Calculated properties

NaO4V2 (C2/c, #15), start: r²SCAN+U by spin-polarised G0W0@r2SCAN+U (with PBEsol+U's spin-orbit coupling added) => CBM spin splitting (G0W0+SOC, r²SCAN+U starting point) 0.52 eV, SOC-corrected offset of the lowest empty d level above the CBM in one-shot GW starting from r2SCAN+U 0.00 eV
BaCa2Mg2Ga2 (R-3m) by r2SCAN meta-GGA => NN Mg–Ga separation 2.85 angstrom, NN Ca–Ga separation 3.15 angstrom, NN Ba–Mg separation 3.78 angstrom
F4Ir (P212121, #19) by HSE06 hybrid DFT => magnitude of the largest Ir magnetic moment within atomic spheres 0.48 Bohr magnetons
Ca2Ge3SiZn4 (P-4m2, #115) by r2SCAN meta-GGA => ε1 at 633 nm 15, dielectric loss factor ε″ at 633 nm wavelength 18
HfNiPd (P4/nmm, #129), (111) slab, no spin by r2SCAN meta-GGA => E_surf 1.77 J/m^2
Sr2Rh4InSb3 (P-4m2) by r2SCAN meta-GGA => B 97.6 GPa
B2Ba2CuO6 (C2/m, #12) by r2SCAN meta-GGA => bulk modulus B0 73 GPa
Ni4Au2Sn7 (C2/m), (100) surface, 13.2 Å film by r2SCAN meta-GGA => average nearest-neighbor distance ⟨dNN⟩ 2.604 angstrom, film thickness t from the outermost nuclear positions 11.42 angstrom, shortest interatomic contact 2.523 angstrom
CdCsTe3Tm (Cmcm, #63) by r2SCAN+rVV10 => NN Cd–Te separation 2.78 angstrom, NN Tm–Te separation 3.08 angstrom, NN Cs–Te separation 3.82 angstrom
S2SeTeZr2 (Pm, #6), 1 + 1 superlattice by rev-vdW-DF2 => theoretical band gap 0.00 eV
HgS4SnTl2 (I-42m, #121) by HSE06 hybrid DFT => theoretical band gap 1.50 eV
Ga3N2P (Cmc21, #36), on the lattice of Ga3AsN2 by PET-MAD-S 1.6 (machine-learned potential) => lowest zone-centre optic mode frequency (negative when imaginary) 109.9 cm⁻¹
C7H8BrNO2 (P21/c, #14) by r2SCAN+rVV10 shifted to the HSE06 gap => refractive index along the b axis at 589 nm 1.72, refractive index at 589 nm in a direction 27° from the a axis 1.79, refractive index (589 nm, 20° from c) 1.93
CoRhAs2S2 (P21) by DFT (PBEsol) => electron effective mass m* 0.59 m0
Ca3IrIn3Sn2 (P-62m), 193Ir Mössbauer spectrum by r2SCAN meta-GGA => isomeric shift of iridium referred to Ir metal -0.11 mm/s
Ba2Cl7Gd (P21/c, #14), (010) slab, Cl termination above Ba by r2SCAN+rVV10 => E_surf 0.48 J/m^2
2H-AgInO2 (P63/mmc, #194) by HSE06 + spin-orbit coupling => ratio of electrical conductivity to relaxation time at 900 K without doping 0.00068 ×10¹⁸ per Ω m s
Cu3SiZn (R-3m, #166) by r2SCAN meta-GGA => bulk modulus B0 117 GPa
Ba2Ga2O7Si (P21, #4) by r2SCAN meta-GGA => electron–LO-phonon coupling constant αe 2.24, binding energy of the electron polaron 121 meV, polaron mass for electrons 0.64 m0, Fröhlich polaron coupling constant for holes 11.9, average ħω_LO 53 meV
K3RuCl2F6 (P-3m1) by r2SCAN meta-GGA => energy above the hull (EAH) 33 meV atom⁻¹, E_coh 3.69 eV atom⁻¹, ρ_calc 2.83 g/cm³
B4Ir5Ru (C2/m, #12) by r2SCAN meta-GGA => elastic modulus c46 32.5 GPa
scheelite-type CaF4Zn by a hybrid's calculation of manganese's light (HSE06 ΔSCF on r2SCAN+U's structure, scaled to measurement) => luminescence energy of divalent manganese 2.19 eV
Rb2Se3TeY2 (P3m1, #156) by r2SCAN+rVV10 shifted to the HSE06 gap => theoretical offset of the absorption onset above the band gap 0.92 eV, lowest photon energy with direct absorption coefficient α_dir ≥ 10 μm⁻¹ 3.10 eV, direct contribution to the absorption coefficient at 589 nm 0.00 per μm, ideal PCE at 0.5 μm absorber thickness (direct transitions only) 3.5 %
In0.59Zn0.41O1.3 glass by r2SCAN meta-GGA (remark: a learned potential made the glass) => static k value 14.708
CoRh4 (C2/m, #12) by PBEsol+SOC => DOS within ~0.4 eV of EF 1.340 states/eV per atom, largest local spin magnetic moment μ_spin 1.670 Bohr magnetons, largest orbital moment magnitude on any atom 0.076 Bohr magnetons
BeSe (P42/mnm, #136) by r2SCAN meta-GGA => εs 7.3
Ag3Al4Au (I4mm, #107) by DFT (PBEsol) (remark: doubtful: the cell and its end members may not have kept one structure) => mixing energy relative to AuAl and AgAl in the P4/nmm structure 3.771 meV atom⁻¹
Ga2Ir3Y (P6/mmm, #191) by r2SCAN meta-GGA => volume per atom 17.0 Å^3/atom
AlAsPY (R3m, #160) by MACE-MPA-0+D3(BJ) (machine-learned potential) => lowest zone-centre optic mode frequency (negative when imaginary) -27.87 cm⁻¹
Ca4Cu3Rh (Pmm2, #25) by r2SCAN meta-GGA => shear modulus of elasticity 21.3 GPa, tensile modulus 54.9 GPa, Poisson coefficient 0.29, ρ_calc 4.06 g/cm³, B 43.0 GPa, A^U 0.23
BaCuP3Si2 (P21/m, #11), Ge incorporated on the P sublattice (Ge_P), site 4f at 0.38 0.55 0.25 by r2SCAN with HSE06 band edges (remark: further charges may be stable) => 0–0 transition energy for electron capture starting from charge state 0 0.64 eV, relaxation energy for electron capture in charge state 0 0.20 eV, mean energy of the phonons coupled to electron capture by a center of charge 0 33 meV, lower bound on the Huang–Rhys factor S for electron capture in charge state 0 6.0, classical barrier for nonradiative electron capture in the 0 charge state 0.24 eV, luminescence peak if a centre of charge 0 captures an electron radiatively 0.44 eV
KNbS3 (Amm2, #38), -3.6% uniaxial strain along [001] by r2SCAN meta-GGA (remark: doubtful: it relaxed to a cell whose proportions differ from the given one's by over 8%) => E_strain 1.896 meV atom⁻¹, uniaxial stress (+ tensile, − compressive) -0.593 GPa